Computed values

With HSE, we obtain for BaVRuO6(11-20) surface in P312 (d_slab = 5.1 Å) (remark: not the ground state) a largest spin moment on one atom of 0.462 μB.
With HSE, we obtain for RbNiInCl6(11-20) surface in P312 (d_slab = 9.5 Å) a largest spin moment on one atom of 1.708 μB.
With r²SCAN, we obtain for Au substituting for W in WO3 in P-421m (12.5% Au) a largest spin moment on one atom of 0.114 μB.
With OFR2, we obtain for Na2AuCoO4 in Cm (+0.75% (100) biaxial strain) a largest spin moment on one atom of 1.562 μB.
With LDA, we obtain for ZnOsF6 in P3 a largest spin moment on one atom of 1.879 μB.
Calculations on Zr2MnPt9 in P4/mmm with HSE yield a largest spin moment on one atom of 4.465 μB.
With optPBE-vdW, we obtain for NpAl3 in Pm-3m a largest spin moment on one atom of 3.781 μB. In experiments on it, the ordered moment is 1.3 μB (polycrystal, for Np, neutron diffraction and 237Np Mössbauer spectroscopy).
Calculations on γ-Na2UF6 with r2SCANh yield a largest spin moment on one atom of 1.980 μB.
Calculations on CsCaMnCl6(100) surface in C2 (d_slab = 6.9 Å) with LDA yield a largest spin moment on one atom of 3.675 μB.
With r2SCAN+D3(BJ)-ATM, we obtain for TiIn6 in Fm-3m (on the lattice of ZrIn6) (remark: doubtful) a largest spin moment on one atom of 0.350 μB.
With LDA, we obtain for Ba2IrPdO6 in Fm-3m (remark: not the ground state; doubtful: a missing or small moment may come from starting with too little spin, or none) a largest spin moment on one atom of 0.000 μB.
With HSE, we obtain for the (010) surface of MnSbSe2Br in Pnma (7.9 Å film) (remark: not the ground state) a largest spin moment on one atom of 4.579 μB.